Simulation summary

[PET-OMat-S (machine-learned potential)] WNb2HfP4 in Pmm2, No. 25: softest optical mode frequency at q = 0 (negative if unstable) = 75.03 1/cm
[LDA] InAl3P3Sb in Pmm2, +1.5% biaxial strain in the (001) plane: softest optical mode frequency at q = 0 (negative if unstable) = 63.26 1/cm
[PET-OMat-S (machine-learned potential)] AlRuHf4C2 in P-6m2, No. 187: softest optical mode frequency at q = 0 (negative if unstable) = 43.67 1/cm
[GGA-PBEsol] Pd6MgCa in P4/mmm, No. 123: softest optical mode frequency at q = 0 (negative if unstable) = 92.09 1/cm, phonon-limited in-plane resistivity ρ_ab at 300 K = 15.00 μΩ-cm, c-axis electron-phonon resistivity at 300 K = 13.80 μΩ-cm, e-ph coupling constant = 0.254, electron mean free path (EMFP) at 300 K = 10.71 nm
[r²SCAN] ZnBaO2 in Cmcm, No. 63, P = 8 GPa (remark: doubtful: differences from other cells or methods may come from unequal k-meshes, smearings or other settings): softest optical mode frequency at q = 0 (negative if unstable) = 35.83 1/cm
[MACE-MPA-0 (machine-learned potential)] Al2NiCo in P4/mmm, No. 123: softest optical mode frequency at q = 0 (negative if unstable) = 160.7 1/cm
[LDA] Fe3SnCd2 in P4/mmm (remark: doubtful: it relaxed to a cell whose proportions differ from the given one's by over 8%): softest optical mode frequency at q = 0 (negative if unstable) = 100.2 1/cm
[rVV10] W2ZrS5Se in Cm, No. 8, P = 1.5 GPa: softest optical mode frequency at q = 0 (negative if unstable) = 48.75 1/cm
[r²SCAN] GaZr2N in R-3m, No. 166: softest optical mode frequency at q = 0 (negative if unstable) = 123.4 1/cm
[r²SCAN] CuZnSc4Mg4 in Cmmm, No. 65: softest optical mode frequency at q = 0 (negative if unstable) = 44.77 1/cm
[GGA-PBEsol] CrB-type TaB, +1.5% axial strain in the [001] direction: softest optical mode frequency at q = 0 (negative if unstable) = 168.8 1/cm
[r²SCAN] Heusler NbCo2Al in Fm-3m, +1.6% biaxial strain in the (001) plane, other dimensions held: softest optical mode frequency at q = 0 (negative if unstable) = 208.2 1/cm
[PET-OMat-S+D3(BJ) (machine-learned potential)] Zr2Sn3SSe9 in P3m1, No. 156: softest optical mode frequency at q = 0 (negative if unstable) = 14.42 1/cm
[HISS] AlNiRuMo in F-43m, No. 216, lattice fixed to that of TiRuNiAl (remark: doubtful): softest optical mode frequency at q = 0 (negative if unstable) = 166.8 1/cm
[PET-OMAD-S (machine-learned potential)] alpha-GeTe in R3m, No. 160, +0.75% shear, axes [0001] and [1-100]: softest optical mode frequency at q = 0 (negative if unstable) = 74.28 1/cm
[MACE-MPA-0 (machine-learned potential)] Cu4RuNb in F-43m, No. 216: softest optical mode frequency at q = 0 (negative if unstable) = 95.00 1/cm
[HSE06] Au2Hf in I4/mmm, No. 139, lattice fixed to that of TiAu2: softest optical mode frequency at q = 0 (negative if unstable) = 123.7 1/cm
[PET-MAD-S 1.6 (machine-learned potential)] ZnP2 in I4_122, No. 98: softest optical mode frequency at q = 0 (negative if unstable) = 91.52 1/cm, direction-averaged lattice contribution to the thermal conductivity at 300 K = 6.928 W/m·K, lattice contribution to the thermal conductivity normal to the c axis at 300 K = 5.878 W/m·K, κ_L,c(300 K) = 9.027 W/m·K, isotopically pure lattice thermal conductivity κ_pure at 300 K, averaged over x, y and z = 7.081 W/m·K; vs experiment: ZnP2 (P41212): thermal conductivity 14 W/(m K) (single crystal, 300 K)
[GGA-PBEsol] HfRhCuSn in F-43m: softest optical mode frequency at q = 0 (negative if unstable) = 104.2 1/cm
[PET-OMAD-S (machine-learned potential)] Au3Cu in Pm-3m, -3% uniaxial strain along [111]: softest optical mode frequency at q = 0 (negative if unstable) = 80.62 1/cm
[MACE-MPA-0 (machine-learned potential)] NiPtIr4 in Pm, No. 6: softest optical mode frequency at q = 0 (negative if unstable) = 68.63 1/cm
[r²SCAN] BeBa2N2 in I4/mmm, No. 139, +0.75% axial strain in the [100] direction: softest optical mode frequency at q = 0 (negative if unstable) = 72.28 1/cm
[SevenNet-l3i5 (machine-learned potential)] TiZr2HfN4 in Pmmm, No. 47: softest optical mode frequency at q = 0 (negative if unstable) = 91.21 1/cm
[PET-MAD-S 1.6 (machine-learned potential)] GaIn2Zr in I4/mmm, No. 139, P = 1 GPa: softest optical mode frequency at q = 0 (negative if unstable) = 88.78 1/cm